{"compound": "Ag2AuNa3S3", "space_group": "Pnma", "method": "r2SCANh", "computed band gap Eg [eV]": 2.55}
{"compound": "Mg3HgSe4", "space_group": "P-43m", "method": "TASK", "computed minimum vertical band gap [eV]": 2.582}
{"compound": "AgBr6O2Os2", "space_group": "Cm", "method": "r2SCAN+rVV10", "electronic density of states at the Fermi level N(EF) [per eV per atom]": 0.49}
{"compound": "Be2BiGe2Sb3", "space_group": "C2", "method": "HISS", "computed minimum vertical band gap [eV]": 1.014}
{"compound": "Cl2Cs2F2Pb", "space_group": "I4/mmm", "system": "(100) surface plane, 9.7 Å film", "method": "HSE", "computed band gap Eg [eV]": 4.98}
{"compound": "monoclinic hafnium dioxide", "system": "Mg_Hf–Ba_Hf complex", "method": "PBE0", "remark": "the host may rearrange around Ba_Hf–Mg_Hf(-2); the host may rearrange around Ba_Hf(0)", "binding energy for (Ba_Hf–Mg_Hf)^{2-} from Ba_Hf^{0} + Mg_Hf^{2-} (energy released on pairing) [eV]": 1.85}
{"compound": "Cr6N2PdPt", "space_group": "Fm-3m", "method": "MACE-MPA-0 (machine-learned potential)", "formation energy [eV atom⁻¹]": -0.30}
{"compound": "CaGa2P4Sr2", "space_group": "P1", "system": "+1% uniaxial strain along [100]", "method": "r²SCAN", "CBM effective mass [m0]": 0.43}
{"compound": "MgRhZr2", "space_group": "P4mm", "method": "r²SCAN", "absorption cross section per unit volume of a small sphere in water from 400 to 700 nm [μm²/μm³]": 15, "absorption cross section per unit volume of a small sphere in water from 700 to 1350 nm [μm²/μm³]": 3.9}
{"compound": "CsPrS2", "space_group": "R-3m", "system": "free holes", "method": "HSE", "S at carrier concentration 1e+18 cm⁻³ and T = 900 K [μV/K]": 791, "S at carrier concentration 1e+19 cm⁻³ and T = 900 K [μV/K]": 593, "S at carrier concentration 1e+20 cm⁻³ and T = 900 K [μV/K]": 397, "S at carrier concentration 1e+21 cm⁻³ and T = 900 K [μV/K]": 214}
{"compound": "Cu3La6Ni", "space_group": "Amm2", "system": "+1% uniaxial strain along [010]", "method": "HSE12s+SOC", "DOS within ~0.2 eV of EF [states/eV per atom]": 0.905, "total energy per atom referenced to zero strain [meV/atom]": 0.398, "uniaxial stress (+ tensile, − compressive) [GPa]": 0.482}
{"compound": "Ca3Ag4Si2", "space_group": "C2/m", "method": "r²SCAN", "ρλ along the worst axis [×10⁻¹⁶ Ω m²]": 38.2}
{"compound": "Ag2ScSn", "space_group": "Pnma", "method": "r²SCAN", "volume [Å3/atom]": 21.0}
{"compound": "BiPbRb", "space_group": "Imm2", "method": "r2SCAN+rVV10", "ε1 at 633 nm": -15, "dielectric loss factor ε″ at 633 nm wavelength": 14}
{"compound": "Mo2O8SmTl", "space_group": "Pbcn", "method": "HSE", "remark": "4f levels left out", "computed minimum vertical gap between the valence and conduction bands [eV]": 4.46, "computed band-gap energy (incl. SOC) [eV]": 4.30, "computed SOC-corrected minimum direct gap [eV]": 4.44}
{"compound": "BaMn2O6Y", "space_group": "C2/m", "method": "r2SCAN+U", "volume [Å3/atom]": 11.6, "observed": "BaMn2O6Y (P2): volume = 11.58 Å³/atom (diffraction)"}
{"compound": "CoMn2NZn", "space_group": "P4/mmm", "method": "r²SCAN", "EFG tensor eigenvalue Vzz for Mn [×10²¹ V/m²]": -6.41, "ηQ(Mn)": 0.23, "magnitude of the Mn quadrupole coupling constant [MHz]": 51.1, "position of the highest-frequency peak in the manganese NQR spectrum [MHz]": 15.2, "EFG tensor eigenvalue Vzz for Co [×10²¹ V/m²]": -5.73, "ηQ(Co)": 0.00}
{"compound": "Ni6WZn", "space_group": "P4/mmm", "system": "(113) surface plane, no spin", "method": "r²SCAN", "WF [eV]": 4.83}
{"compound": "MnNbTi", "space_group": "I4mm", "method": "r²SCAN", "formation energy [eV atom⁻¹]": -0.01}
{"compound": "Ag2O", "space_group": "R-3m", "method": "SOGGA11", "DOS within ~0.2 eV of EF [states/eV per atom]": 0.709}
{"compound": "C16H22N2O4S", "space_group": "P1", "method": "r2SCAN + spin-orbit coupling", "valence-band spin-splitting energy [meV]": 0.00, "spin-splitting energy ΔE (CB) [meV]": 0.00}
{"compound": "N4Ti3V", "space_group": "Cmmm", "method": "r²SCAN", "Ti–N nearest-neighbor distance [Å]": 2.10, "V–N nearest-neighbor distance [Å]": 2.11}
{"compound": "MnMoPt2", "space_group": "P4/mmm", "method": "r²SCAN", "computed band gap Eg [eV]": 0.00}
{"compound": "HOScSe", "space_group": "Cmc2_1", "method": "r2SCAN+rVV10", "hole eff. mass (directional harmonic avg.) [m0]": 0.738}